NaTl₂AgI₄ [No. 10] by r2SCAN+rVV10 => normalized first moment of the occupied I 5p projected density of states about the VBM -1.96 eV
FeB-type YNi [Pnma] by DFT-r2SCAN => mass density 6.10 g/cm3, energy relative to competing phases -27 meV/atom, energy of cohesion 4.76 eV per atom, DOS at EF 0.70 per eV per atom
B4 magnesium selenide by r2SCAN+rVV10 and r2SCAN (remark: signs depend on the cell's orientation) => piezoelectric charge constant (d15) -10.5 pC/N, piezoelectric charge constant (d31) -5.2 pC/N, piezoelectric charge constant (d33) 11.1 pC/N
KTaO3/BaTiO3 on BaTiO3(001) by a dielectric-dependent hybrid + spin-orbit coupling (remark: this method failed a lab check: barrier for electrons) => conduction band discontinuity ΔEc (positive if higher in BaTiO₃) -0.168 eV
BaBi₂O₅ [No. 63] by HSE06 + spin-orbit coupling => conductivity-to-relaxation-time ratio (undoped, a direction, 300 K) 0.92 ×10¹⁸ per Ω m s, conductivity-to-relaxation-time ratio (undoped, a direction, 600 K) 2.2 ×10¹⁸ per Ω m s, conductivity-to-relaxation-time ratio (undoped, a direction, 900 K) 4.5 ×10¹⁸ per Ω m s, intrinsic b-axis conductivity per unit relaxation time (σb/τ) at room temperature 2.0 ×10¹⁸ per Ω m s, intrinsic b-axis conductivity per unit relaxation time (σb/τ) at T = 600 K 3.9 ×10¹⁸ per Ω m s, intrinsic b-axis conductivity per unit relaxation time (σb/τ) at T = 900 K 6.0 ×10¹⁸ per Ω m s
La₄PTeSe₂ [No. 10] by r2SCAN+rVV10 (remark: metallic, and in good metals electrons carry most of the heat) => Pugh's ratio B/G 1.87, speed of longitudinal sound waves 4.43 km/s, speed of sound (transverse waves) 2.48 km/s, average sound velocity 2.76 km/s, Debye temp. 266 K, κph,min 0.55 W/(m·K)
Y₂Cu [No. 12] by DFT-r2SCAN => net magnetization 0.11 T, spin polarisation at the Fermi level -5 %
ordered W₀.₅Mo₀.₅F₃ [No. 148], calculated at 600 K by r2SCAN+U => lattice thermal conductivity κL in the a direction 2.7 W/(m·K), b-direction phonon thermal conductivity kph 2.7 W/(m·K), lattice part of the thermal conductivity along c 4.2 W/(m·K)
CuAl2-type Ta₂Ni [No. 140] by DFT-r2SCAN => volume per atom 15 Å³ per atom [experiment: volume 15.55 Å³/atom (diffraction)]
Ni₂GaO₂(BO₃) ludwigite by r2SCAN+U => K0 198 GPa
Rh5Zn4Al [P4/mmm] by DFT-r2SCAN => bare Drude plasma energy 6.30 eV, smallest principal value of unscreened ħω_p 5.44 eV, lowest plasmon energy 16.25 eV, localized surface plasmon resonance quality factor −ε1/ε2 at 633 nm 0.05, absorptance averaged over the solar spectrum in the opaque limit 37 %, luminous transmittance T_lum for a 10 nm thin film 31 %
BaCu₂BSe₄ [No. 121] by DFT-r2SCAN => nearest-neighbour B–Se distance 2.06 angstrom, nearest-neighbour Cu–Se distance 2.52 angstrom, nearest-neighbour Ba–Se distance 3.15 angstrom
orthorhombic lithium titanyl phosphate by DFT-r2SCAN => highest LO frequency of the IR-active modes 1187 cm⁻¹
calcite-type scandium borate [No. 167] by DFT-r2SCAN => K0 176 GPa [experiment: bulk modulus 166 GPa (synchrotron powder XRD in a diamond anvil cell at room temperature)]
Zr₄SiTe₂ [No. 140] by DFT-r2SCAN => K0 86 GPa
TaNb₄Fe₄P₄ [No. 87] by DFT-r2SCAN => K0 206 GPa